Simulation summary

Formula	Symmetry	Theory	Remark	Result	expt.
TiMnH4	R-3m	DFT-r2SCAN	-	maximum on-site magnetic moment 3.30 μ_B; volume magnetization μ_0M 0.00 T; spin polarization ratio at the Fermi energy (absolute value) 0.0 %; energy gain of the FM state over the most stable alternative spin configuration -163 meV per magnetic atom	-
CrPt3	Pm-3n, #223	DFT-PBE	-	maximum on-site magnetic moment 2.56 μ_B; volume magnetization μ_0M 0.00 T; spin polarization ratio at the Fermi energy (absolute value) 0.0 %; energy gain of the FM state over the most stable alternative spin configuration -105 meV per magnetic atom	Cr0.25Pt0.75 (Pm-3m): saturation moment per atom = 0.63 μB (spontaneous magnetization); CrPt3 (Pm-3m): ordered moment = 2.88 μB (for Cr, polarized neutron diffraction)
URuP	Pnma	DFT-r2SCAN	-	maximum on-site magnetic moment 1.98 μ_B; volume magnetization μ_0M 0.00 T; spin polarization ratio at the Fermi energy (absolute value) 0.0 %; energy gain of the FM state over the most stable alternative spin configuration -25 meV per magnetic atom	-
YSc2Si2	P42/mnm, #136	DFT-r2SCAN	the magnetic order is undecided	maximum on-site magnetic moment 0.16 μ_B; volume magnetization μ_0M 0.07 T; spin polarization ratio at the Fermi energy (absolute value) 13 %; energy gain of the FM state over the most stable alternative spin configuration 4 meV per magnetic atom	-
Cs3CoO3(O2)	C2/m, #12	r²SCAN+U	-	maximum on-site magnetic moment 2.84 μ_B; volume magnetization μ_0M 0.00 T; energy gain of the FM state over the most stable alternative spin configuration -207 meV per magnetic atom	-
Na2WTcO6	P-1	r²SCAN+U	-	maximum on-site magnetic moment 1.49 μ_B; volume magnetization μ_0M 0.00 T; energy gain of the FM state over the most stable alternative spin configuration -156.7 meV per magnetic atom	-
Ni3Be	P4/mmm, #123	DFT-r2SCAN	the magnetic order is undecided	maximum on-site magnetic moment 0.85 μ_B; volume magnetization μ_0M 0.00 T; spin polarization ratio at the Fermi energy (absolute value) 0.0 %; energy gain of the FM state over the most stable alternative spin configuration -2 meV per magnetic atom	-
ScFe4Al8	I4/mmm, #139	DFT-PBE	-	maximum on-site magnetic moment 1.38 μ_B; volume magnetization μ_0M 0.00 T; spin polarization ratio at the Fermi energy (absolute value) 0.0 %; energy gain of the FM state over the most stable alternative spin configuration 0.0 meV per magnetic atom	ordered moment = 1.23 μB (single crystal, for Fe, 8 K, single-crystal neutron diffraction)
nickel selenite	Pnma, #62	r²SCAN+U	-	maximum on-site magnetic moment 1.71 μ_B; volume magnetization μ_0M 0.00 T; energy gain of the FM state over the most stable alternative spin configuration -20 meV per magnetic atom	ordered moment = 2.11 μB (for Ni, 2.3 K, neutron powder diffraction)
RbV2NS2	P4/mmm, #123	r²SCAN+rVV10	-	maximum on-site magnetic moment 1.22 μ_B; volume magnetization μ_0M 0.00 T; spin polarization ratio at the Fermi energy (absolute value) 0.0 %; energy gain of the FM state over the most stable alternative spin configuration -25.4 meV per magnetic atom	-
Ni2CoTeO6	R3, #146	r²SCAN+U	-	maximum on-site magnetic moment 2.59 μ_B; volume magnetization μ_0M 0.00 T; energy gain of the FM state over the most stable alternative spin configuration -12 meV per magnetic atom	-
Ni2Fe3F10	C2/m	r²SCAN+U	-	maximum on-site magnetic moment 3.51 μ_B; volume magnetization μ_0M 0.54 T; energy gain of the FM state over the most stable alternative spin configuration -22 meV per magnetic atom	-
V6GaSi	Pm-3, #200	DFT-r2SCAN	-	maximum on-site magnetic moment 0.27 μ_B; volume magnetization μ_0M 0.26 T; spin polarization ratio at the Fermi energy (absolute value) 41 %	-
GdRh3Se	Pm-3m, #221	DFT-r2SCAN	-	maximum on-site magnetic moment 7.07 μ_B; volume magnetization μ_0M 0.00 T; spin polarization ratio at the Fermi energy (absolute value) 0.0 %; energy gain of the FM state over the most stable alternative spin configuration -1 meV per magnetic atom	-
Hf3Co4Sn	P4/mmm	DFT-r2SCAN	-	maximum on-site magnetic moment 1.34 μ_B; volume magnetization μ_0M 0.37 T; spin polarization ratio at the Fermi energy (absolute value) 96 %; energy gain of the FM state over the most stable alternative spin configuration 31 meV per magnetic atom	-
CrCo4Ga2Si	P4/mmm	DFT-r2SCAN	-	maximum on-site magnetic moment 1.82 μ_B; volume magnetization μ_0M 0.59 T; spin polarization ratio at the Fermi energy (absolute value) 49 %; energy gain of the FM state over the most stable alternative spin configuration 16.9 meV per magnetic atom	-